Co$_{12}$CeB$_{6}$ (No. 166) was studied in PBEsol, quasi-harmonic to first order, at constant pressure, with the electrons' part, if any, where its heat capacity at constant pressure at 300 K by PBEsol equals 393 J/(mol K).
AlB2-type zirconium diboride (ZrB2) (No. 191) was studied in PBEsol, quasi-harmonic to first order, at constant pressure, with the electrons' part, if any, where its heat capacity at constant pressure at 300 K by PBEsol equals 48.6 J/(mol K). In experiments on ZrB2 (P6/mmm), the heat capacity is 48.24 J/(mol K) (298.15 K, adiabatic calorimetry).
In$_{2}$ScAlN$_{4}$ (No. 166) was studied in GGA-PBEsol, where its heat capacity at constant pressure at 300 K equals 161.68 J/(mol K), its entropy at 298.15 K equals 152.88 J/(mol K) and its long-wavelength refractive index (mean over directions) equals 2.902.
HfIrSi (P-62m) was studied in a learned potential, harmonic, at constant volume, on a structure that the potential relaxed and DFT didn't, where its harmonic heat capacity at 298 K by a learned potential equals 67.5 J/(mol K).